LaPtAlO₆ (P312) / r2SCAN meta-GGA / K_0: 148 GPa
La₂O₂(O₂) (C2/m), free carriers (electrons) / r2SCAN + spin-orbit coupling / Seebeck coefficient α for a doping density of 1e+18/cm³ at 300 K: -628 uV/K / Seebeck coefficient α for a doping density of 1e+19/cm³ at 300 K: -431 uV/K / Seebeck coefficient α for a doping density of 1e+20/cm³ at 300 K: -240 uV/K / Seebeck coefficient α for a doping density of 1e+21/cm³ at 300 K: -94 uV/K
Na₆CrP₄ (P6₃mc) / r2SCAN meta-GGA / formation energy per atom: -0.45 eV atom⁻¹
YIrZn₁₁ (C2/m) / r2SCAN meta-GGA / ρλ figure of merit along the worst transport axis: 20.6 ×10⁻¹⁶ Ω m²
CaCuN (P42/mmc) / r2SCAN meta-GGA / strongest IR peak position: 726 cm⁻¹ / absolute infrared intensity of the most intense band: 1814 km/mol / combined IR intensity of all vibrational modes: 2678 km/mol / ω_LO,max: 784 cm⁻¹
BaKAuF6 (C2) / r2SCAN meta-GGA / lowest optical-branch frequency at the BZ center (negative for an imaginary mode): -29.69 cm⁻¹
SnGeS₂ (Pmc2₁), 1/1 superlattice / HSE06 hybrid DFT / theoretical E_gap: 1.29 eV
Nb₂PtS₅ (C2/m) / HSE06 hybrid DFT / theoretical E_gap: 0.15 eV
KLiSe (P4/nmm) / GGA-PBEsol / atomic volume: 23.8 A^3/atom; vs expt.: volume = 24.62 Å³/atom (diffraction)
VWRh₆ (P6̄m2) / r2SCAN meta-GGA / EFG V_zz (V): -1.53 ×10²¹ V/m² / EFG asymmetry (V): 0.00 / V quadrupolar coupling magnitude: 1.93 MHz / maximum vanadium nuclear quadrupole resonance (NQR) frequency: 0.413 MHz / EFG V_zz (W): -6.07 ×10²¹ V/m² / EFG asymmetry (W): 0.00
Pd6Ag5Bi (Cmmm) / r2SCAN meta-GGA / Pd 4d electron count per atom (filled states): 9.5 / E_F-referenced center of mass of the occupied Pd 4d partial DOS: -2.30 eV / Ag 4d electron count per atom (filled states): 9.8 / E_F-referenced center of mass of the occupied Ag 4d partial DOS: -4.33 eV / Bi 6s electron count per atom (filled states): 1.7 / E_F-referenced center of mass of the occupied Bi 6s partial DOS: -11.50 eV
ScIn₂N₃ (Imm2) / PET-OMat-S (machine-learned potential) / formation energy per atom: -0.52 eV atom⁻¹
Sr4Sn4O11 (P1) / r2SCAN meta-GGA / bulk modulus under hydrostatic loading: 95.2 GPa
cubic BaO(100)/tetragonal Bi₂OS₂(001) interface / r2SCAN+rVV10 / separation work: 0.627 J/m² / shortest distance across the interface: 3.24 Å / interface dipole barrier: -1.68 eV
CaRu₂P₂ (I4/mmm), hole transport / HSE06 + spin-orbit coupling / Seebeck coefficient α for a doping density of 1e+18/cm³ at 900 K: -2 uV/K / Seebeck coefficient α for a doping density of 1e+19/cm³ at 900 K: -2 uV/K / Seebeck coefficient α for a doping density of 1e+20/cm³ at 900 K: -2 uV/K / Seebeck coefficient α for a doping density of 1e+21/cm³ at 900 K: -3 uV/K
Ca₂Pt₃Zn (R3̄m) / optB86b-vdW / atomic volume: 18.4 A^3/atom
CsK₃Te₂ (P4̄m2) / B1WC / theoretical E_gap: 2.75 eV
PtIrO₄ (P2/m) / r2SCAN meta-GGA / atomic volume: 10.7 A^3/atom
Na₂BSO₄F₃ (P1̄), at T = 300 K / r2SCAN meta-GGA / cubic anharmonic force as a percentage of the harmonic force at classical thermal displacements: 14
Tc2P3 (C2/m), (100) surface, ending in P over P and P / r2SCAN meta-GGA / work function: 5.23 eV
Ca₃Ni₇Pt₂ (R3̄m) / r2SCAN meta-GGA / atomic volume: 15.2 A^3/atom
CsBaLaCl₆ (P3̄1c) / HSE06 hybrid DFT / theoretical E_gap: 6.76 eV
In₂Ga₃P₄As (Cm) / HSE06 hybrid DFT / theoretical E_gap: 1.69 eV
1L-GeSe supported on Os(0001) / r2SCAN+rVV10 (remark: the sheet didn't stay whole) / ideal work of separation (unrelaxed): 2.15 J/m² / height of the monolayer above the substrate surface: 2.42 Å / contact work function: 5.45 eV / vacuum level shift on adding the 2D layer: -1.25 eV